How well do first-principles methods describe anatase TiO2 (I41/amd)?

Cohesive energy. Calculations give 6.35 eV/atom with the RPA on formation and cohesion (on r2SCAN's orbitals), 6.78 eV/atom with r²SCAN, 6.89 eV/atom with GGA-PBE and 6.91 eV/atom with r2SCAN+rVV10. In the lab it is 6.5625 eV per atom (anatase, 0 K).

Entropy at 300 K. Calculations give 52.35 J/(K mol TiO2) with PET-OMAD-S (machine-learned potential), 49.5 J/(K mol TiO2) with r²SCAN and 51.87 J/(K mol TiO2) with GGA-PBEsol. Measurements give 50 J/(mol K) (standard entropy, anatase, 298.15 K).

Electronic dielectric constant. Calculations give 6.735 with DFT-LDA, 6.092 with PBEsol+U, 6.007 with r2SCAN+D3(BJ), 6.009 with r2SCAN+D3(BJ)-ATM, 5.55 with r2SCANh, 6.01 with r²SCAN, 6.715 with GGA-PBE, 5.29 with HSE, 5.24 with r2SCAN with independent particles and G0W0's gap, 5.28 with r2SCAN shifted to the HSE06 gap, 6.716 with GGA-PBEsol and 6.654 with PBEsol+D3(BJ). In the lab it is 6.25 (anatase, single crystal, from square of refractive index).

Heat capacity at 300 K. Calculations give 57.3 J/(K mol TiO2) with PET-OMAD, quasi-harmonic to first order, at constant pressure (on a structure that the potential relaxed and DFT didn't), by a learned potential, 55.38 J/(K mol TiO2) with r²SCAN, 56.22 J/(K mol TiO2) with GGA-PBEsol, 56.7 J/(K mol TiO2) with PBEsol, quasi-harmonic to first order, at constant pressure, with the electrons' part, if any and 56.61 J/(K mol TiO2) with PET-OMAD-S (machine-learned potential). In the lab it is 56.7 J/(mol K) (heat capacity, anatase, 298 K).

Lattice constant a. Calculations give 3.8 Å with revTPSS, 3.786 Å with r²SCAN, 3.76 Å with PBE0, 3.773 Å with r2SCAN+D3, 3.773 Å with GGA-PBEsol, 3.8 Å with optB88-vdW, 3.747 Å with DFT-LDA, 3.746 Å with HSE06+D3, 3.761 Å with HSE, 3.788 Å with PBE+D3, 3.75 Å with r2SCAN0, 3.771 Å with r2SCAN+D4, 3.794 Å with optB86b-vdW and 3.803 Å with GGA-PBE. Experiment gives 3.784 Å (anatase), 3.78 Å (anatase), 3.785 Å (anatase) and 3.79 Å (anatase).

Lattice constant c. Calculations give 9.531 Å with r2SCAN+D3, 9.59 Å with r²SCAN, 9.569 Å with PBE+D3, 9.529 Å with r2SCAN+rVV10, 9.47 Å with HSE06+D3, 9.588 Å with HSE, 9.837 Å with vdW-DF2, 9.716 Å with BEEF-vdW, 9.582 Å with PBE0, 9.775 Å with revPBE, 9.466 Å with DFT-LDA, 9.705 Å with GGA-PBE, 9.586 Å with AM05 and 9.563 Å with GGA-PBEsol. Experiment gives 9.507 Å (anatase), 9.515 Å (anatase), 9.513 Å (anatase, powder, diffraction database) and 9.52 Å (anatase).